Computed values

monoclinic ZnN4H8Te (P21) by DFT-HSE06 -> computed least direct gap 4.10 eV, computed band gap with spin-orbit coupling 4.00 eV, computed least direct gap with spin-orbit coupling 4.03 eV
BaYAlTiO6 (Cm) by DFT-r2SCAN -> computed least direct gap 2.06 eV
orthorhombic Cs4AuH3 (Pmmm) by DFT-HSE06 -> computed least direct gap 2.39 eV, computed band gap with spin-orbit coupling 2.31 eV, computed least direct gap with spin-orbit coupling 2.31 eV
trigonal Cs3PbHg2Cl9 (P-3m1) by DFT-HSE06 -> computed least direct gap 2.34 eV, computed band gap with spin-orbit coupling 1.20 eV, computed least direct gap with spin-orbit coupling 2.24 eV
CaCdO2 (P4/mmm) by r²SCANh -> computed least direct gap 2.70 eV, density 5.77 g/cm³, energy above competing phases 1 meV/atom [lab value: Cd0.5Ca0.5O (alloy, Fm-3m): optical gap = 2.83 eV]
tetragonal Cd2GeS4 (I-42m) by DFT-HSE06 -> computed least direct gap 3.27 eV, computed band gap with spin-orbit coupling 3.11 eV
monoclinic CdAl2GeO6 (C2/c) by DFT-HSE06 -> computed least direct gap 4.05 eV, computed band gap with spin-orbit coupling 4.05 eV
rock-salt RbI (Fm-3m), on the r2SCAN+rVV10 structure by QSGW -> computed least direct gap 7.39 eV [lab value: band gap = 6.1 eV (rocksalt)]
triclinic Rb2CuCoBr6 (P-1) by DFT-HSE06 -> computed least direct gap 1.76 eV
KBS4O12Cl4 (Cc) by DFT-r2SCAN -> computed least direct gap 5.41 eV
trigonal tungsten sulfoselenide (P-3m1) by DFT-HSE06 -> computed least direct gap 1.22 eV [lab value: WSeS (alloy, P63/mmc): optical gap = 1.77 eV (1 layer, micro-photoluminescence peak)]
orthorhombic tungsten trioxide (P212121) by DFT-HSE06 -> computed least direct gap 3.11 eV, computed band gap with spin-orbit coupling 3.08 eV, computed least direct gap with spin-orbit coupling 3.08 eV [lab value: WO3 (P21/c): smallest direct gap = 3.5 eV (direct optical gap, photoelectrochemical), band gap = 2.8 eV (approximate)]
hexagonal Ce3CdAlS7 (P63) by DFT-HSE06 -> computed least direct gap 3.38 eV
pyrochlore Bi2Sn2O7 (Fd-3m) by DFT-HSE06 -> computed least direct gap 4.22 eV, computed band gap with spin-orbit coupling 3.37 eV, density 8.56 g/cm³, energy above competing phases 30 meV/atom [lab value: Bi2Sn2O7 (phase not stated): optical gap = 2.75 eV (Tauc plot, hydrothermal powder, UV-vis diffuse reflectance)]
triclinic C18H20MnN4O8 (P-1) by DFT-HSE06 -> computed least direct gap 2.11 eV
monoclinic K3Pa2PuSe6 (C2/m) by r²SCAN+rVV10 -> computed least direct gap 0.17 eV, computed band gap with spin-orbit coupling 0.08 eV
monoclinic Hg2MnCl6 (C2/m) by DFT-HSE06 -> computed least direct gap 3.10 eV, computed band gap with spin-orbit coupling 3.10 eV
monoclinic NaTl2PuF6 (C2/m) by DFT-HSE06 -> computed least direct gap 2.38 eV
orthorhombic LiBe4P3 (Cmcm) by DFT-HSE06 -> computed least direct gap 2.15 eV
LiSbF6 (R-3) by GW (G₀W₀@r²SCAN) -> computed least direct gap 10.60 eV, quasiparticle weight at valence top 0.81, quasiparticle weight at conduction bottom 0.87, computed band gap with spin-orbit coupling 10.60 eV, computed least direct gap with spin-orbit coupling 10.60 eV
triclinic C22H30N12O8Zn (P-1) by DFT-HSE06 -> computed least direct gap 4.45 eV, computed band gap with spin-orbit coupling 4.45 eV
CuIn2PSe2 (I-4m2) by r²SCAN+rVV10 -> computed least direct gap 0.12 eV
trigonal PbPuTiO6 (P-31c) by DFT-r2SCAN -> computed least direct gap 0.43 eV
monoclinic KTlPu2Br8 (P2/m) by DFT-HSE06 -> computed least direct gap 3.15 eV
Cs3Ba2NpSe6 (C2/m) by r²SCAN+rVV10 -> computed least direct gap 0.65 eV, computed band gap with spin-orbit coupling 0.53 eV
LaOSe (Cmce) by DFT-HSE06 -> computed least direct gap 2.27 eV, computed band gap with spin-orbit coupling 1.38 eV
trigonal EuCd2P2 (P-3m1) by HSEsol -> computed least direct gap 0.92 eV [lab value: band gap = 1.23 eV (4 K, infrared transmission edge)]
Bi4MgS7 (Cm) by GW (G₀W₀@r²SCAN) -> computed least direct gap 1.85 eV, quasiparticle weight at valence top 0.75, quasiparticle weight at conduction bottom 0.79, computed band gap with spin-orbit coupling 1.04 eV, computed least direct gap with spin-orbit coupling 1.06 eV
orthorhombic SrGa2Te4 (Cccm) by DFT-HSE06 -> computed least direct gap 1.24 eV, computed band gap with spin-orbit coupling 0.85 eV [lab value: SrGa2Te4 (I4/mcm): band gap = 0.93 eV (powder, 295 K, diffuse reflectance)]
chalcopyrite silver gallium telluride by DFT-HSE06 -> computed least direct gap 1.25 eV, computed band gap with spin-orbit coupling 1.02 eV [lab value: band gap = 1.32 eV (chalcopyrite, direct), band gap = 1.32 eV (chalcopyrite, 300 K)]
tetragonal AgZn2GaSe4 (I-42m) by HSE06+D3 -> computed least direct gap 1.96 eV, computed band gap with spin-orbit coupling 1.86 eV, density 5.62 g/cm³, energy above competing phases 7 meV/atom
tetragonal Cs3Mn2Br7 (I4/mmm) by DFT-HSE06 -> computed least direct gap 4.62 eV